Computed values

Crystal & Space group & Case & Method & Remark & Result & measured \\
\hline
Cs2Co2O5 & #66 & - & DFT (r2SCAN) & - & maximum magnetic moment on an individual atom 2.64 Bohr magnetons; spontaneous magnetization 0.00 T; FM stabilisation energy against the most favourable competing order -526 meV per magnetic atom & - \\
fluorite-type PtAl2 & Fm-3m & neutral Al vacancy, 48-atom cell & DFT (PBEsol) & - & average outward relaxation of the first-neighbor shell around the defect -0.012 Å; max. displacement of host atoms 0.054 Å & - \\
KNaB2O4 & #155 & - & DFT (r2SCAN) & - & high-frequency relative permittivity 2.34; frequency of the lowest-lying optical mode -79 cm-1; highest Γ-point phonon frequency including LO–TO splitting 1574 cm-1 & - \\
distorted infinite-layer CaFeO2 & - & u: 5.5, double counting: following, kelvin: 600 & PBEsol+DMFT at 600 K with U = 5.5 eV & - & magnetic-ion contribution to the states at the poorer edge of the DMFT gap (0 if there is no gap or a wide band sets it) 84 % & - \\
CdSeO3 & R-3c & - & DFT (PBEsol) & doubtful: the cell is unstable against strain in DFT & elastic stiffness constant C11 -128.9 GPa; elastic stiffness constant C12 357.0 GPa; elastic stiffness constant C13 56.95 GPa; elastic stiffness constant C33 78.11 GPa; elastic stiffness constant C44 18.06 GPa & - \\
Cu2CdSnO4 & #164 & - & DFT (r2SCAN) & - & density of electronic states g(E) within roughly 0.4 eV on either side of the Fermi level 0.353 states/eV per atom; spin polarisation near the Fermi level -39.97 %; highest spin magnetic moment among all atomic sites 0.185 Bohr magnetons & - \\
Ti2GaN & P63/mmc & - & DFT (r2SCAN) & - & volume 12.9 A^3/atom & - \\
NbC & P-6m2 & on the lattice of NbN & DFT (PBEsol) & - & bulk modulus K 365 GPa & unstrained NbC (Fm-3m): bulk modulus = 296 GPa \\
zinc-blende Sn0.5Ge0.5 & - & - & DFT (PBE) & - & bulk modulus K 46 GPa & - \\
CuFe2TiS4 & #112 & - & DFT (r2SCAN) & - & density 3.60 g cm⁻³; energy relative to competing phases 91 meV per atom; E_coh 4.49 eV atom⁻¹; electronic DOS g(E_F) 0.74 per eV per atom & - \\
BAlP2 & P3m1 & - & RPBE & - & lowest optical phonon frequency at Γ (imaginary shown as negative) 132.7 cm-1 & - \\
CuAuH2S2 & #13 & - & DFT (r2SCAN) & - & electronic contribution to the dielectric constant from r2SCAN 5.74 & - \\
Li2WO3(TeO3) & P31c & - & r2SCAN+rVV10 & - & volume 12.1 A^3/atom & Li2WO3(TeO3) (P21/c): volume = 12.21 Å³/atom (293 K, diffraction) \\
Ba2MgHg3Bi4 & #115 & - & r2SCAN+rVV10 & - & net spin moment 0.00 μ_B/atom & - \\
Al3P2As & #156 & - & PET-OMAD-S (machine-learned potential) & without LO-TO splitting & maximum zone-center phonon frequency (no LO-TO splitting) 428 cm-1 & - \\
CdZnSSe & #156 & - & PET-OMAD-S (machine-learned potential) & without LO-TO splitting & maximum zone-center phonon frequency (no LO-TO splitting) 293 cm-1 & - \\
3R beta-CuSCN & R3m & - & r2SCAN+D4 & - & density 3.03 g cm⁻³; energy relative to competing phases 293 meV per atom & CuSCN (phase not stated): density = 2.85 g/cm³ (288 to 298 K) \\
NaLiSiF6 & #150 & - & DFT (r2SCAN) & - & density 2.87 g cm⁻³; energy relative to competing phases 1 meV per atom; E_coh 4.76 eV atom⁻¹ & - \\
zinc-blende GaP & - & - & revPBE & - & volume 21.6 A^3/atom & volume = 20.24 Å³/atom (diffraction) \\
Ni(OH)2 & P-3m1 & - & hybrid DFT (HSE06) & - & maximum magnetic moment on an individual atom 1.73 Bohr magnetons; spontaneous magnetization 0.00 T; FM stabilisation energy against the most favourable competing order -1 meV per magnetic atom & ordered moment = 2 μB (beta, brucite type, powder, for Ni, neutron diffraction) \\
Sn2PtS2Se4 & #8 & nanosheet, 1 layer & PBE+D3(BJ) & - & cleavage energy E_cl 0.39 J/m2 & - \\
ScInAlN3 & P3m1 & - & LAK & doubtful & direction-averaged hole mass m_h (harmonic mean) 0.726 mₑ & - \\
GaSe, doped with 10^17.45 cm⁻³ Be, grown at 750 °C with anion share 1 & - & - & r2SCAN & - & log₁₀ of the free-hole density n_h in cm⁻³ 16.70; log10 of the solid solubility limit in atoms/cm³ 17.78; dopant supersaturation -0.117 eV & - \\
Th7Sb4Te8 & #6 & - & r2SCAN+rVV10 & - & calculated bandgap 0.00 eV & - \\